Computed values

Ga$_{3}$AgAs$_{2}$S$_{2}$ (space group P-4m2)
functional: r²SCAN
energy of formation: -0.52 eV/atom

Mo$_{3}$Ti (space group Fm-3m)
functional: HSE06
remark: doubtful: it includes the strain energy of another functional's geometry
energy of formation: -0.07 eV/atom

NpIn$_{2}$SrCl$_{8}$ (space group P2/m)
functional: r2SCAN+rVV10
energy of formation: -1.96 eV/atom

Sn$_{2}$VSSe$_{5}$ (space group P3m1)
functional: SCAN+rVV10
remark: doubtful: it includes the strain energy of another functional's geometry
energy of formation: -0.47 eV/atom

Pt$_{2}$La$_{2}$O$_{7}$ (space group Fd-3m)
functional: r2SCANh
energy of formation: -2.13 eV/atom

ZrTl$_{2}$Br$_{2}$Cl$_{4}$ (space group C2/m)
functional: r2SCAN+rVV10
energy of formation: -1.67 eV/atom

Cd$_{8}$Tl$_{5}$Te$_{5}$F$_{11}$ (space group P-4m2)
functional: r2SCAN+rVV10
energy of formation: -1.60 eV/atom

cubic BaZrO3 (space group Pm-3m)
functional: MS2
energy of formation: -3.42 eV/atom
experiment: formation enthalpy -1780 kJ/mol (298 K, Barin's thermochemical tables)

delafossite AgLuO$_{2}$ (space group R-3m)
functional: r2SCANh
energy of formation: -2.49 eV/atom

NiCoFe$_{2}$ (space group Pmmm)
functional: WC
remark: doubtful: it includes the strain energy of another functional's geometry
energy of formation: 0.01 eV/atom

TaWMo2N4 (space group Pmm2)
functional: PET-MAD-S 1.6 (machine-learned potential)
energy of formation: -0.59 eV/atom

AlB4O7F (space group Pmmn)
functional: r²SCAN
energy of formation: -2.66 eV/atom

Zn2InSb2 (space group I4/mmm)
functional: r2SCAN+rVV10
energy of formation: 0.04 eV/atom

Sn$_{2}$Eu$_{3}$Se$_{2}$Te$_{3}$ (space group R3m)
functional: GGA-PBEsol
energy of formation: -1.24 eV/atom

PrLaH$_{2}$Cl$_{4}$ (space group P-6m2)
functional: r2SCAN+rVV10
energy of formation: -2.13 eV/atom

Nd$_{3}$Te$_{4}$ (space group I4/mmm)
functional: r²SCAN
energy of formation: -1.70 eV/atom

Hg$_{3}$SeTe$_{2}$ (space group C2)
functional: PET-OMAD-S (machine-learned potential)
energy of formation: -0.13 eV/atom

Sn$_{3}$AlPd$_{2}$ (space group Pn-3m)
functional: PET-OMAD-S (machine-learned potential)
energy of formation: -0.46 eV/atom

CsIrS₂ (space group P-3m1, #164)
functional: HSE06
remark: doubtful: it includes the strain energy of another functional's geometry
energy of formation: -0.79 eV/atom

Ce$_{3}$LaCs$_{4}$Se$_{8}$ (space group R-3m)
functional: r2SCAN+rVV10
energy of formation: -2.04 eV/atom

CsOsRhP2 (space group I-4m2)
functional: r²SCAN
energy of formation: -0.74 eV/atom

Mg$_{2}$SbAsO$_{6}$ (space group Cmcm)
functional: GGA-PBEsol
energy of formation: -1.95 eV/atom

B2 IrY
functional: revTPSS
energy of formation: -0.69 eV/atom
experiment: formation enthalpy -132 kJ/mol (powder, direct synthesis calorimetry at 1473 K)

KPdCl2F (space group P4/mmm)
functional: r²SCAN
energy of formation: -1.57 eV/atom

CrNb$_{5}$ (space group Cmmm)
functional: PET-OMat-S (machine-learned potential)
energy of formation: 0.07 eV/atom

KSrVF6 (space group P-31c)
functional: r2SCAN+U
energy of formation: -3.50 eV/atom

Mo7Si3 (space group Pmc21)
functional: r²SCAN
energy of formation: -0.26 eV/atom

V$_{3}$HfC$_{4}$ (space group Pm-3m)
functional: PET-MAD-S 1.6 (machine-learned potential)
energy of formation: -0.60 eV/atom

CsSmGeSe4 (space group P212121)
functional: RPBE
energy of formation: -1.14 eV/atom

Co$_{4}$Ni$_{3}$Ge$_{2}$ (space group P-3m1)
functional: HSE06
remark: doubtful
energy of formation: -0.19 eV/atom

Co$_{2}$(SO$_{4}$)$_{3}$ (cobalt(III) sulfate) (space group Pbcn)
functional: r2SCAN+U
energy of formation: -1.38 eV/atom

CdSr$_{2}$Ge$_{2}$OS$_{6}$ (space group P-42$_{1}$m)
functional: r²SCAN
energy of formation: -1.41 eV/atom